Simulation summary

Formula, Space group, experimental value, Functional, Average volume per atom [Å^3/atom]
K4ZnAsP, No. 160, -, PBE+D3, 35
Pa2ZrO5S2, No. 156, -, r2SCAN+rVV10, 17
Hf5Pb3O, No. 193, -, DFT-PBEsol, 19
U2Ir5PdB2, No. 123, -, r2SCAN+rVV10, 15
LaBi3As4, No. 221, -, r2SCAN+rVV10, 28
Ba2AgO3Br, Cmcm, -, DFT-r2SCAN, 23
Nb2B2C, R-3m, -, DFT-PBE, 10
Lu2HfO4I2, No. 139, -, r2SCAN+rVV10, 18
YCoBH, No. 129, -, DFT-PBE, 12
CoNi2Be7, No. 123, -, DFT-r2SCAN, 8
tetragonal CsO2, I4/mmm, volume 24.55 Å³/atom (diffraction), revPBE, 26
BeSn(PO4)2, No. 81, -, r2SCAN+rVV10, 14